Simulation summary

According to r2SCAN, AuRuZn2 in P4/mmm, no. 123 has an average volume per atom of 14.4 Å³/atom.
According to r2SCAN, Ge2Zn2Zr in Cmcm, no. 63 has a shear elastic modulus of 51.9 GPa, an E of 134 GPa, a ν of 0.29, a density of 7.36 g/cc, a bulk modulus under hydrostatic loading of 108 GPa and a universal elastic anisotropy (AU) of 0.60.
According to r2SCAN+rVV10, Ga2S6SiZn in P63/mcm, no. 193 has a density of 3.69 g/cc, an energy relative to the most stable decomposition products of 254 meV per atom and a cohesive energy per atom of 3.70 eV atom⁻¹.
At the GW (G0W0 from r2SCAN) level, ordered ZnSnAs1.5P0.5 in C2, no. 5 shows a calculated band gap of 0.96 eV.
At the r2SCAN shifted to the HSE06 gap level, La2(SeO3)3 in Pnma shows a n(0) of 1.90, a clamped-ion dielectric permittivity ε(∞) of 3.61, a real part of the complex refractive index at 589 nm of 1.93, an optical birefringence (λ → ∞) of 0.068, an optical anisotropy Δn (589 nm) of 0.072 and a constringence of 38.
At the r2SCAN level, Ge2InNi3 in P6/mmm, no. 191 shows an elastic constant C11 of 238 GPa, an elastic constant C12 of 107 GPa, an elastic constant C13 of 81.5 GPa, an elastic constant C33 of 283 GPa and an elastic constant C44 of 57.2 GPa.
According to LDA, Al2As3Ga in Pmn21, no. 31 has a direction-averaged hole mass mh (harmonic mean) of 0.193 mₑ.
According to r2SCAN+U, As2FeO8Sr in C2/m, no. 12 has a max. atomic-sphere spin moment ms of 3.38 μ_B.
Experimentally, C6H4N2O6 (P21/c) has a volume of 10.29 Å³/atom (293 K, diffraction). According to r2SCAN+rVV10, C6H4N2O6 in P21/c has an average volume per atom of 9.6 Å³/atom.
At the HSE06 level, Mg on the Ga site in GaLa3Se7Zn in P63, no. 173 (remark: further charges may be stable) shows a (0/-) defect level above the top of the valence band of 0.07 eV and a (0/-) defect level below the bottom of the conduction band of 2.38 eV.
According to SOGGA, Ba2NiAgN in P4/mmm has an average volume per atom of 22.7 Å³/atom.
At the HSE06 level, Ir2Ni in Cmcm, no. 63 (remark: doubtful: it includes the strain energy of another functional's geometry) shows a ΔE vs. I4/mmm order of 17.97 meV per atom.
According to r2SCAN, La4PtRu in C2/c, no. 15 (remark: metallic, and in good metals electrons carry most of the heat) has a B/G ratio of 2.48, a longitudinal sound velocity vL of 2.43 km s⁻¹, a shear sound velocity of 1.25 km s⁻¹, a Debye-averaged speed of sound of 1.40 km s⁻¹, a Debye characteristic temperature of 131 K and a κ_min of 0.27 W/m-K.
As measured, NiO (Fm-3m) has a thermal conductivity of 20 W/(m K) (ceramic, 300 K, 11.5% porosity) and a thermal conductivity of 30 W/(m K) (300 K). At the HSE06 level, nickel monoxide in Fm-3m, no. 225 (temperature: 300) (remark: without scattering by spins) shows a HSE06 BTE lattice thermal conductivity κL in the best-conducting direction at room temperature of 39.92 W/m-K, an isotopically pure mean κL at room temperature (HSE06, BTE) of 41.33 W/m-K, a BTE-calculated a-axis lattice thermal conductivity κL at room temperature at the HSE06 level of 39.92 W/m-K, a HSE06 phonon thermal conductivity in the b direction at room temperature from Boltzmann transport theory of 39.92 W/m-K and a lattice thermal conductivity along the c axis at room temperature (BTE, HSE06) of 39.92 W/m-K.
At the HSE06 level, ZrTi2O6 in P1 shows a calculated Eg (direct) of 4.38 eV and a calculated electronic band gap Eg with SOC included of 4.38 eV.
At the r2SCAN+rVV10 level, As4Ba3In2 in C2/c, no. 15 shows an average volume per atom of 32.0 Å³/atom.